{"compound": "GaPuSn", "space_group": "P6/mmm", "system": "superlattice with 1/1 periodicity", "method": "vdW-DF-cx", "remark": "doubtful: it includes the strain energy of another functional's geometry", "energy of formation [eV/atom]": -0.35}
{"compound": "ordered TiRhCuIn0.5Al0.5", "space_group": "P-4m2", "method": "r2SCAN", "wavelength (dip in reflectance) [nm]": 490, "reflectance (dip in reflectance) [%]": 44}
{"compound": "Cs2ZnSn3Se8", "space_group": "P212121", "method": "r2SCAN+D3", "lattice constant a [Å]": 7.847, "lattice constant b [Å]": 12.642, "lattice constant c [Å]": 18.451, "expt.": "a = 7.815, b = 12.653, c = 18.375 Å (293 K, diffraction, on the paper's own axes)"}
{"compound": "Al3FeSi2Ti3", "space_group": "P31m", "system": "substitutional As on the Si site, 1/6 substitution", "method": "LDA", "remark": "doubtful: it includes the strain energy of another functional's geometry", "substitution energy [eV]": 0.00}